Simulation summary

## YAgSe2 in P-421m
DFT (r2SCAN) results
calculated electronic band gap: 1.4 eV

## SrCuCoF6 in C2
r2SCAN+U results
calculated electronic band gap: 1.4 eV

## Mn₄GaSe₈ in F-43m, No. 216
hybrid DFT (HSE06) results
calculated electronic band gap: 0.0 eV

## K2Li2SrBi2 in R-3m
G0W0 with spin-orbit coupling results
calculated electronic band gap: 0.8 eV

## KCu₃F₈ in C2/m, No. 12
hybrid DFT (HSE06) results
calculated electronic band gap: 2.7 eV

## GdSb₈(BF₃)₂(BF₄)₅F₃₈ in Cm, No. 8
hybrid DFT (HSE06) results
calculated electronic band gap: 6.2 eV

## LiNbO3-type LiTaO₃, structure from r2SCAN relaxation
PBEsol with ACBN0's U's results
calculated electronic band gap: 5.6 eV
observed: band gap = 4.8 eV (powder, UV-vis diffuse reflectance)

## WReS₄ in Pmmn, No. 59, freestanding sheet, 2-layer stack
r2SCAN+rVV10 results
calculated electronic band gap: 0.0 eV

## TaMo₃ in P4/nmm, No. 129, (101) surface, t_film = 9.2 Å
hybrid DFT (HSE06) results
calculated electronic band gap: 0.0 eV

## C2H12N12O4 in C2/c, at 4 GPa
DD-r2SCANH results
calculated electronic band gap: 4.6 eV

## hexagonal LiO
DSH results
calculated electronic band gap: 7.1 eV
observed: optical gap = 3.0 eV (powder, 295 K, UV/Vis diffuse reflectance)

## C₃₈H₃₀Ge₂O₂Pt in P-1, No. 2
r2SCAN+rVV10 results
calculated electronic band gap: 1.6 eV